Calculated properties

| Formula | Symmetry | Case | Theory | Remark | Result | experiment |
|---|---|---|---|---|---|---|
| tetragonal diplatinum silicide | - | - | B3LYP | - | lattice parameter a 4.000 Å; cell length c 6.003 Å | a = 3.948, c = 5.963 Å (diffraction) |
| As₄MgSi₂Zn | I-4 | - | r2SCAN | - | lattice parameter a 5.742 Å; cell length c 10.89 Å; mass per unit volume 4.119 g/cm^3; average nearest-neighbor distance 2.403 Å | - |
| As₄Hf₂Ni₂Pd₂V | Pm | - | r2SCAN | - | lattice parameter a 6.343 Å; lattice constant b 3.842 Å; cell length c 7.344 Å | - |
| SrCuInS3 | Cmcm | - | PBEsol | - | lattice parameter a 3.855 Å; lattice constant b 12.49 Å; cell length c 10.04 Å | - |
| Mn₂O₇Ta₂ | C2/m | P_{Ta} defect, substituted fraction x = 1/6 | r2SCAN | not the ground state | lattice parameter a 6.553 Å; lattice constant b 8.902 Å; cell length c 5.291 Å; average bond length at the dopant site (4 nearest neighbors) 1.549 Å; relative change in mean atomic volume -2.798 % | - |
| Bi₂O₅Sr₂ | Pnma | - | PBE | - | lattice parameter a 14.707 Å; lattice constant b 6.234 Å; cell length c 7.752 Å | a = 14.307 Å (powder XRD, on the paper's own axes) |
| O₁₁Sb₄Ta₂ | P-1 | biaxially strained by -1.5% in the (001) plane | r2SCAN | - | lattice parameter a 6.563 Å; lattice constant b 7.441 Å; cell length c 10.16 Å; mass per unit volume 6.975 g/cm^3; average nearest-neighbor distance 1.978 Å; shortest Sb–neighbor distance in the first coordination shell 1.984 Å | - |
| Pd₃P₂S₈ (palladium thiophosphate) | P-3m1 | - | LDA | - | lattice parameter a 6.731 Å; cell length c 7.165 Å | a = 6.836, c = 7.239 Å (diffraction) |
| Al₃GaInN₅ | R3m | - | r2SCAN | - | lattice parameter a 3.189 Å; cell length c 39.47 Å; mass per unit volume 4.807 g/cm^3; average nearest-neighbor distance 1.913 Å; shortest Ga–neighbor distance in the first coordination shell 1.956 Å; distance from gallium to the furthest atom in its first coordination sphere 1.961 Å | - |
| Ni₇Rb₄Sn₂ | R-3m | - | PBE | - | lattice parameter a 6.317 Å; cell length c 27.83 Å | - |
| TlSe-type InKS₂ | I4/mcm | Si_{In} defect, substituted fraction x = 1/8 | r2SCAN | - | lattice parameter a 7.792 Å; cell length c 6.707 Å; average bond length at the dopant site (4 nearest neighbors) 2.160 Å; relative change in mean atomic volume -0.682 % | - |
| SiO₂ (silicon dioxide) | C2/m | - | HSE06 | - | lattice parameter a 12.86 Å; lattice constant b 2.665 Å; cell length c 4.271 Å; mass per unit volume 4.094 g/cm^3; average nearest-neighbor distance 1.764 Å; ∠(a, c) of the conventional cell 92.30 ° | SiO2 (hexagonal quartz-like): density 2.65 g/cm³ |
| Mo₂Si₃Ti | Amm2 | - | r2SCAN | - | lattice parameter a 4.552 Å; lattice constant b 4.570 Å; cell length c 8.187 Å; mass per unit volume 6.318 g/cm^3; average nearest-neighbor distance 2.618 Å; shortest Mo–neighbor distance in the first coordination shell 2.590 Å | - |
| IO₆ScSn | P312 | biaxially strained by -1.2% in the (0001) plane | r2SCAN | - | lattice parameter a 5.296 Å; cell length c 5.208 Å; mass per unit volume 5.075 g/cm^3; average nearest-neighbor distance 1.979 Å; shortest O–neighbor distance in the first coordination shell 1.888 Å; distance from oxygen to the furthest atom in its first coordination sphere 2.097 Å | - |
| rock-salt thulium monoarsenide | - | - | MS2 | - | lattice parameter a 5.675 Å | a = 5.711 Å (NaCl type) |
| PtTe | P4₂/mmc | - | r2SCAN | - | lattice parameter a 3.950 Å; cell length c 6.814 Å; mass per unit volume 10.08 g/cm^3; average nearest-neighbor distance 2.608 Å; smallest interatomic separation 2.608 Å | - |
| B₄C (tetraboron carbide) | Cm | - | r2SCAN+rVV10 | - | lattice parameter a 8.746 Å; lattice constant b 5.590 Å; cell length c 5.040 Å; angle β between lattice vectors a and c 118.78 ° | - |
| BaCaGa₂Zn₂ | P-3m1 | Al_{Ga} defect, substituted fraction x = 1/8 | r2SCAN | - | lattice parameter a 4.587 Å; cell length c 8.019 Å; average bond length at the dopant site (3 nearest neighbors) 2.649 Å; relative change in mean atomic volume 0.500 % | - |
| Y3ZnGa2 | P4/mmm | - | r2SCAN | - | lattice parameter a 3.545 Å; cell length c 10.80 Å; mass per unit volume 5.771 g/cm^3; average nearest-neighbor distance 3.078 Å | - |
| Cu₄Pd₈Sc₃Y | Immm | [001] axis strained uniaxially by -0.75% | r2SCAN | - | lattice parameter a 5.801 Å; lattice constant b 7.471 Å; cell length c 11.53 Å; mass per unit volume 8.833 g/cm^3; average nearest-neighbor distance 2.731 Å; shortest Cu–neighbor distance in the first coordination shell 2.707 Å | - |
| B₂O₁₀Pb₄S | P2₁/c | - | rev-vdW-DF2 | - | lattice parameter a 6.947 Å; lattice constant b 15.992 Å; cell length c 9.634 Å; angle β between lattice vectors a and c 110.20 ° | - |
| La₃Pt₂Zn₄ | C2/m | Ni_{Pt} defect, substituted fraction x = 1/6 | r2SCAN | - | lattice parameter a 11.20 Å; lattice constant b 4.410 Å; cell length c 8.610 Å; average bond length at the dopant site (3 nearest neighbors) 2.491 Å; relative change in mean atomic volume -0.639 % | - |
| Np₃Tl | Pm-3m | - | PBEsol | - | lattice parameter a 4.522 Å; mass per unit volume 16.44 g/cm^3; average nearest-neighbor distance 3.198 Å | a = 4.712 Å (diffraction) |
| Fe₂Ni₉Pt | Cmmm | [001] axis strained uniaxially by +1.5% | PBEsol | - | lattice parameter a 4.976 Å; lattice constant b 14.92 Å; cell length c 3.560 Å; mass per unit volume 10.49 g/cm^3; average nearest-neighbor distance 2.436 Å; shortest Pt–neighbor distance in the first coordination shell 2.488 Å | - |
| Hf₂S₈SnTi | P3m1 | - | r2SCAN+D3(BJ) | - | lattice parameter a 3.589 Å; cell length c 23.38 Å | - |
| CsLaO₁₂P₄ | P2₁ | - | PBE0 | - | lattice parameter a 7.275 Å; lattice constant b 9.352 Å; cell length c 8.911 Å; angle β between lattice vectors a and c 99.34 ° | - |
| Zn5S2Te3 | I-4m2 | - | r2SCAN | - | lattice parameter a 4.144 Å; cell length c 28.76 Å; mass per unit volume 5.203 g/cm^3; average nearest-neighbor distance 2.504 Å | - |
| AgGdGe | P-62m | - | r2SCAN | - | lattice parameter a 7.192 Å; cell length c 4.240 Å | a = 7.17, c = 4.241 Å (hexagonal ZrNiAl-type, single crystal, 300 K, powder XRD) |
| CdPb₃S₅Sn | R3m | - | r2SCAN | - | lattice parameter a 4.127 Å; cell length c 50.61 Å; mass per unit volume 6.761 g/cm^3; average nearest-neighbor distance 2.893 Å; smallest interatomic separation 2.785 Å | - |
| CPb₂Si | R3m | at a pressure of 1.5 GPa | r2SCAN | - | lattice parameter a 3.366 Å; cell length c 51.96 Å; mass per unit volume 8.884 g/cm^3; average nearest-neighbor distance 2.367 Å; shortest Si–neighbor distance in the first coordination shell 1.770 Å; distance from silicon to the furthest atom in its first coordination sphere 1.999 Å | - |
| Co₄Mo₂NbTa | P-4m2 | - | r2SCAN | - | lattice parameter a 4.227 Å; cell length c 5.976 Å; mass per unit volume 10.91 g/cm^3; average nearest-neighbor distance 2.581 Å | - |
| ordered Ge₀.₇₅Si₀.₂₅ | P-4m2 | at a pressure of 8 GPa | PBEsol | - | lattice parameter a 3.865 Å; cell length c 5.447 Å; mass per unit volume 5.021 g/cm^3; average nearest-neighbor distance 2.355 Å; shortest Ge–neighbor distance in the first coordination shell 2.346 Å; distance from germanium to the furthest atom in its first coordination sphere 2.382 Å | - |